MgAl2O4 (spinel, Fd-3m, Z = 8, powder, 294 K, quenched from 1273 K, X-ray diffraction) by measurement -> conventional cell volume 528.1 Å³, or 9.43 Å³ per atom
Sc2CCl2 (P-3m1, 5 atoms per cell) by measurement -> conventional cell volume 88.67 Å³, or 17.73 Å³ per atom
YAgTe2 (low-temperature tetragonal, P-421m, Z = 2, powder XRD) by measurement -> conventional cell volume 234.7 Å³, or 29.34 Å³ per atom
Ir (fcc, Fm-3m, 4 atoms per cell, 293 K) by measurement -> conventional cell volume 56.6 Å³, or 14.15 Å³ per atom